DFT results

We ran r2SCAN+rVV10 on Ba2SrIn2Bi4 in C2/m, no. 12 and found that its elastic tensor component C11 is 50.9 GPa, its elastic tensor component C12 is 18.4 GPa, its elastic tensor component C13 is 14.3 GPa, its elastic tensor component C22 is 61.9 GPa, its elastic tensor component C23 is 35.1 GPa and its elastic tensor component C33 is 36.5 GPa.
We ran r2SCAN+rVV10 on BaBi2S4 in Cmcm, no. 63 and found that its pressure derivative of the band gap is -26.0 meV/GPa, its calculated band-gap deformation potential dE_g/d ln V is 1.57 eV, its calculated direct-gap volume deformation potential a_V is 1.57 eV and its bulk modulus under hydrostatic loading is 60.5 GPa.
We ran r²SCAN on HfIrGa in P-62m, no. 189 and found that its bulk modulus under hydrostatic loading is 175 GPa.
We ran r²SCAN on SnNbS2 in P63/mmc (remark: metallic, and in good metals electrons carry most of the heat) and found that its Wiedemann–Franz estimate of κ_e at T = 300 K is 22 W/mK, its K/μ is 2.36, its compressional wave velocity is 4.70 km/s, its sound velocity v_T (shear mode) is 2.45 km/s, its average elastic wave velocity v_m is 2.74 km/s, its Θ_D is 295 K and its κ_min is 0.70 W/mK.
We ran r²SCAN on ordered Mg2.5Zn0.5N2 in Pmmn, no. 59 and found that its effective electron mass in the b direction is 0.17 mₑ, its m_e*[001] is 0.20 mₑ and its electron effective mass along a is 0.21 mₑ.
We ran r²SCAN on Y2InN in R-3m, no. 166 and found that its ε_2 at 0.5 eV excluding the intraband (Drude) term is 15, its ε_2 at 0.75 eV excluding the intraband (Drude) term is 15, its ε_2 at 1 eV excluding the intraband (Drude) term is 14, its ε_2 at 1.25 eV excluding the intraband (Drude) term is 13, its ε_2 at 1.5 eV excluding the intraband (Drude) term is 12 and its ε_2 at 2 eV excluding the intraband (Drude) term is 14.
When Na2TlInSe4 in I-4 is calculated with HSE, the calculated bandgap energy is 1.85 eV.
When TlNiAlF6 in P312, no. 149 is calculated with r²SCAN (remark: doubtful), the hole conductivity effective mass (directional harmonic mean) is 8.709 mₑ.
We ran r²SCAN on Hf3Ge in P42/n (at 600 K) and found that its percentage ratio of third-order to harmonic forces under classical thermal sampling is 19, its four-phonon scattering as a percentage of all scattering of heat-carrying phonons is 14 and its percentage contribution of tunneling to thermal conductivity is 20.
When a (001) slab of T′-lanthanum cuprate in I4/mmm, no. 139 (terminated by a half layer of CuO2, with La beneath) is calculated with r²SCAN, the surface formation energy is 1.17 J/m^2.
We ran HSE on ordered Cs0.5K1.5Te in P-4m2, no. 115 (in the unit cell of CsK3Se2) and found that its calculated minimum vertical band gap is 3.166 eV.
We ran r2SCAN+rVV10 on a-(Ge0.54Si0.26Ti0.2)O2 (remark: a learned potential made the glass) and found that its ρ is 3.254 g cm⁻³, its elastic modulus is 53.622 GPa, its ⟨CN_cation⟩ is 4.185, its mean bond length is 1.740 angstrom and its E_form is -2.328 eV/atom.
We ran HSE on C20H13BrO2S in P-1 and found that its calculated bandgap energy is 3.35 eV.
We ran TASK on a (11-20) slab of Sr2Au2PAs in P-6m2, no. 187 (thickness t = 8.8 Å) and found that its surface IP is 3.45 eV.
We ran HSE on the Se_S defect (site 2 of 6) in KP2BiS6 in P2_1, no. 4 (1/24 substitution) and found that its calculated maximum gap around the Fermi energy is 3.138 eV and its calculated occupied-unoccupied gap is 3.138 eV. Experiment gives KP2BiS6 (P21) an optical gap of 2.3 eV (give or take 0.1, at room temperature, by diffuse reflectance, on a powder).
When Pm-3m BaZrO3(100) on P42/mnm TiO2(100) is calculated with r2SCAN+rVV10 with HSE06 band edges, the valence band lineup (BaZrO3 measured from TiO2) is 0.288 eV and the conduction band lineup (BaZrO3 measured from TiO2) is 1.59 eV.
When Ni2Pt3Au in P4/mmm is calculated with r²SCAN, the bulk modulus B is 219 GPa.
We ran HSE06 with spin–orbit coupling on holes in KLiSO4 in P31c and found that its S at carrier concentration 1e+18 cm⁻³ and T = 300 K is 757 μV/K, its S at carrier concentration 1e+19 cm⁻³ and T = 300 K is 558 μV/K, its S at carrier concentration 1e+20 cm⁻³ and T = 300 K is 362 μV/K and its S at carrier concentration 1e+21 cm⁻³ and T = 300 K is 177 μV/K.
We ran r²SCAN on FeRhPt in Cmcm and found that its site-projected magnetic moment of Fe is 3.41 Bohr magnetons, its site-projected magnetic moment of Rh is 0.71 Bohr magnetons and its site-projected magnetic moment of Pt is 0.28 Bohr magnetons.
We ran HSE on CeFeBr6 in P-31m and found that its calculated bandgap energy is 2.00 eV.
When EuIr2SiGe in P4/nmm is calculated with PBE+U, the total magnetic moment per atom is 1.40 μ_B/atom.
When CaLaCuGa in F-43m, no. 216 is calculated with LDA, the near-Fermi-level density of states (DOS, window half-width ≈ 0.2 eV) is 0.654 states/eV per atom and the Fermi-surface average of v_F is 4.573 10⁵ m/s.
We ran r2SCAN+U on CsRb2NpF8 in I-4m2, no. 119 and found that its total magnetic moment per atom is 0.17 μ_B/atom.
We ran r2SCAN+rVV10 on Ni2TiTe3 in P2_1/m, no. 11 and found that its total magnetic moment per atom is 0.00 μ_B/atom.